First-principles data

| Crystal | Space group | System | Functional | Cell volume per atom [Å³/atom] | measured |
|---|---|---|---|---|---|
| EuPdSn | Pnma | - | r²SCAN | 24 | - |
| CoAl₇ | Fm3̄m | - | PBEsol | 15 | - |
| Cs₂SrMgBr₆ | Fm3̄m | - | AM05+U | 36 | - |
| C₁₆H₁₀ZnN₄O₂ | P1̄ | pressurized to 4 GPa | r²SCAN+D3(BJ) | 8 | - |
| B₆N₅Sb | Pmm2 | - | PBEsol | 8 | - |
| Ba₅Bi₂ | C2/c | - | r²SCAN+rVV10 | 49 | - |
| Cu₃Sn | P6₃/mmc | +1% (0001) biaxial strain | r²SCAN+SOC | 14 | unstrained Cu3Sn (Cmcm): volume = 14.29 Å³/atom (293 K, diffraction) |
| RbBaScSi₃O₉ | P2₁/c | - | r²SCAN | 14 | volume = 14.05 Å³/atom (diffraction) |
| V6CoRh | Pm-3 | - | r²SCAN | 13 | - |
| Fe4GeSi | P3m1 | - | r²SCAN | 12 | - |
| CaNiMoO6 | P-1 | - | r²SCAN+U | 12 | - |
| Zr4RhN2 | Cmcm | - | r²SCAN | 16 | - |